Simulation summary

Task: estimate the HSE06 result for cuprite (Cu2O).
Answer: wavenumber of the most intense infrared band (HSE06) 626 cm^-1, IR intensity of the strongest mode (HSE06) 590 km/mol per formula unit, ΣI_IR/V (all modes, HSE06) 15.33 km/mol per Å³, HSE06-calculated ratio of the strongest infrared line's strength to the summed strength of all lines 98 % and frequency of the highest optical mode at Γ calculated with the HSE06 hybrid functional, neglecting LO–TO splitting 626 cm^-1
Experiment gives Cu2O (Pn-3m) a highest zone-centre phonon of 605 cm⁻¹ (cuprite, single crystal, infrared reflectance with Kramers-Kronig transformation).